Crystal, Symmetry, measured, Functional, Mean atomic volume [Å³/atom]
Y5C2I9, #14, volume 33.67 Å³/atom (diffraction), r2SCAN+rVV10, 33.7
Ga2NiLa, #65, -, r²SCAN, 19.7
MoCu3O3F3, #146, -, r²SCAN, 11.9
Pb2SrTeSe2, #164, -, r2SCAN+rVV10, 31.3
Er2TiTa2Si4, Pnma, -, r²SCAN, 17.5
HoTe2O5Cl, #2, volume 16.47 Å³/atom (diffraction), r2SCAN+rVV10, 16.2
MoHf3N4, #221, -, r²SCAN, 11.3
CdTiTeO6, P312, -, PET-OMAD-S+D3(BJ) (machine-learned potential), 12.3
UPr2Rb2Se6, #12, -, r2SCAN+rVV10, 34.8
MgSiP2, #26, MgSiP2 (I-42d): volume 20.65 Å³/atom (diffraction), r²SCAN, 20.9
Sc2Rb2F4Br3Cl, #107, -, PET-MAD-S 1.6 (machine-learned potential), 24.8
Li2Pt(OH)6, P21/c, -, r²SCAN, 8.1